Simulation summary

We ran r²SCAN on Sc2CdGa (Fm-3m) and found that its formation energy is -0.48 eV per atom.
We ran r²SCAN+rVV10 on vacancy-ordered double perovskite cesium hexabromostannate and found that its isochoric specific heat at 298 K is 0.254 J/(g K).
We ran r²SCAN+U on SrCu2Ni2F12 (Pn-3) and found that its shear modulus is 48 GPa and its Young's modulus is 107 GPa.
When Ba2SmMoO6 (P-1) is calculated with r²SCAN+U, the volume is 15.4 Å³ per atom. In experiments on Ba2SmMoO6 (I4/mmm), the volume is 15.25 Å³/atom (diffraction).
We ran r²SCAN+rVV10 on K2NaGaAs2 (Ibam) and found that its rms displacement along one axis at 298 K (K) is 0.152 Å, its rms displacement along one axis at 298 K (Na) is 0.134 Å, its rms displacement along one axis at 298 K (Ga) is 0.107 Å and its rms displacement along one axis at 298 K (As) is 0.111 Å.
When Tl4Tb3ErS8 (R-3m) is calculated with r²SCAN+rVV10 shifted to the HSE06 gap, the refractive index at long wavelengths is 2.59, the electronic permittivity is 6.69, the refractive index at 589 nm is 2.76, the birefringence at long wavelengths is 0.076, the birefringence at 589 nm is 0.094 and the onset of direct absorption at 1 per μm is 3.23 eV.
We ran r²SCAN on Ti2Nb2CN3 (R-3m) and found that its calculated band gap is 0.00 eV.
When calcium peroxide (Pna2_1) is calculated with BLYP, the calculated band gap is 3.15 eV.